Experiment gives Cu (Fm-3m) a cohesive energy of 3.51 eV per atom (with the zero-point energy taken out), a Sommerfeld coefficient of 0.695 mJ/(mol K²) (critically evaluated literature value) and a density of 8.933 g/cm³ (fcc, 293 K, X-ray). Calculations on Cu (space group #225) with r2SCAN yield an energy above hull of 0.0 meV/atom, a cohesive energy of 3.89 eV/atom, a states at Fermi level of 0.28 per eV per atom, an unenhanced Sommerfeld coefficient of 0.67 mJ/(mol K²) and a density of 9.22 g/cm³.
With r2SCAN+rVV10, we obtain for SrLa2YSe4 (space group P2/m) an energy above hull of 44 meV/atom, a cohesive energy of 5.40 eV/atom, a states at Fermi level of 0.48 per eV per atom, an unenhanced Sommerfeld coefficient of 8.96 mJ/(mol K²) and a density of 5.86 g/cm³.
Calculations on CaTiIr2Ga (space group I-4m2) with r2SCAN yield an energy above hull of 52 meV/atom, a cohesive energy of 5.52 eV/atom, a states at Fermi level of 0.50 per eV per atom, an unenhanced Sommerfeld coefficient of 5.95 mJ/(mol K²), a density of 9.68 g/cm³ and a formation energy with spin-orbit coupling of -0.739 eV/atom.
With r2SCAN, we obtain for Ba7Au5 intermetallic (space group #12) an energy above hull of 14 meV/atom, a cohesive energy of 3.28 eV/atom, a states at Fermi level of 0.64 per eV per atom, an unenhanced Sommerfeld coefficient of 18.2 mJ/(mol K²), a density of 6.62 g/cm³ and a formation energy with spin-orbit coupling of -0.659 eV/atom.
With r2SCAN, we obtain for Ca3Pd7Au2 intermetallic (space group #166) an energy above hull of 0.0 meV/atom, a cohesive energy of 4.10 eV/atom, a states at Fermi level of 0.46 per eV per atom, an unenhanced Sommerfeld coefficient of 13.0 mJ/(mol K²), a density of 9.26 g/cm³ and a formation energy with spin-orbit coupling of -0.620 eV/atom.
With r2SCAN, we obtain for the calcium lanthanum ruthenium silicide CaLaRu2Si4 (space group #6) an energy above hull of 4 meV/atom, a cohesive energy of 5.44 eV/atom, a states at Fermi level of 0.33 per eV per atom, an unenhanced Sommerfeld coefficient of 6.32 mJ/(mol K²) and a density of 5.51 g/cm³.
Calculations on the europium bismuth vanadium oxide EuBiVO5 (space group #2) with r2SCAN yield an energy above hull of 0.0 meV/atom, a cohesive energy of 5.44 eV/atom, a states at Fermi level of 0.42 per eV per atom, an unenhanced Sommerfeld coefficient of 7.84 mJ/(mol K²), a density of 6.62 g/cm³ and a formation energy with spin-orbit coupling of -2.471 eV/atom.
Calculations on the barium nickel germanide BaNi5Ge2 (space group #71) with r2SCAN yield an energy above hull of 161 meV/atom, a cohesive energy of 4.30 eV/atom, a states at Fermi level of 0.63 per eV per atom, an unenhanced Sommerfeld coefficient of 11.76 mJ/(mol K²) and a density of 7.74 g/cm³.
With r2SCAN, we obtain for V4W4Mo5 intermetallic (space group #12) an energy above hull of 34 meV/atom, a cohesive energy of 6.14 eV/atom, a states at Fermi level of 0.48 per eV per atom, an unenhanced Sommerfeld coefficient of 14.7 mJ/(mol K²), a density of 12.11 g/cm³ and a formation energy with spin-orbit coupling of -0.074 eV/atom.
Calculations on Sc2Ni2Zn3 intermetallic (space group #12) with r2SCAN yield an energy above hull of 60 meV/atom, a cohesive energy of 3.50 eV/atom, a states at Fermi level of 0.55 per eV per atom, an unenhanced Sommerfeld coefficient of 9.03 mJ/(mol K²) and a density of 6.24 g/cm³.
Calculations on SrGe (space group Pnma) with r2SCAN yield an energy above hull of 15 meV/atom, a cohesive energy of 3.54 eV/atom, a states at Fermi level of 0.23 per eV per atom, an unenhanced Sommerfeld coefficient of 1.08 mJ/(mol K²) and a density of 4.65 g/cm³.
Calculations on Zr3Ru4Al intermetallic (space group #47) with r2SCAN yield an energy above hull of 16 meV/atom, a cohesive energy of 6.47 eV/atom, a states at Fermi level of 0.28 per eV per atom, an unenhanced Sommerfeld coefficient of 5.20 mJ/(mol K²) and a density of 8.95 g/cm³.
With r2SCAN, we obtain for SrPd3Ag2 intermetallic (space group #191) an energy above hull of 16 meV/atom, a cohesive energy of 3.67 eV/atom, a states at Fermi level of 0.35 per eV per atom, an unenhanced Sommerfeld coefficient of 4.92 mJ/(mol K²) and a density of 8.79 g/cm³.
With r2SCAN, we obtain for Sr2IrN2 (space group I4/mmm) an energy above hull of 0.0 meV/atom, a cohesive energy of 4.77 eV/atom, a states at Fermi level of 0.47 per eV per atom, an unenhanced Sommerfeld coefficient of 5.55 mJ/(mol K²), a density of 6.88 g/cm³ and a formation energy with spin-orbit coupling of -0.717 eV/atom.
With r2SCAN, we obtain for the lithium scandium uranium selenide Li4Sc3USe8 (space group #166) an energy above hull of 23 meV/atom, a cohesive energy of 4.50 eV/atom, a states at Fermi level of 0.09 per eV per atom, an unenhanced Sommerfeld coefficient of 3.4 mJ/(mol K²), a density of 4.96 g/cm³ and a formation energy with spin-orbit coupling of -1.744 eV/atom.
With r2SCAN, we obtain for the platinum gold boride Pt3AuB (space group #12) an energy above hull of 0.0 meV/atom, a cohesive energy of 5.54 eV/atom, a states at Fermi level of 0.31 per eV per atom, an unenhanced Sommerfeld coefficient of 3.65 mJ/(mol K²), a density of 18.02 g/cm³ and a formation energy with spin-orbit coupling of -0.183 eV/atom.